- chalcopyrite InCuS$_2$: r²SCAN+rVV10 E$_f$ -0.63 eV/atom [observed: formation enthalpy = -221.7 kJ/mol]
- CdI2-type GeI2 (P-3m1): r²SCAN+D4 smallest energy separation to the next band among states near the valence band maximum 0.85 eV, effective hole mass m$_h$* along the direction of smallest mass 1.00 m0, largest principal effective mass of holes 1.51 m0, energy separation to the next band at the valence band maximum 0.99 eV, mean in-plane effective mass of electrons m$_e$* 0.25 m0